Simulation summary

When Cd2SiO4 (Fddd) is measured, the bulk modulus is 119.5 GPa (by diffraction, on a single crystal).
Q: What does r²SCAN give for orthorhombic cadmium orthosilicate (Fddd, No. 70)?
A: The bulk modulus is 130 GPa, the rigidity modulus is 46 GPa and the elastic modulus is 122 GPa.

Q: What does r2SCAN+U give for TbMnWO6 (P21)?
A: The bulk modulus is 129 GPa, the rigidity modulus is 60 GPa and the elastic modulus is 157 GPa.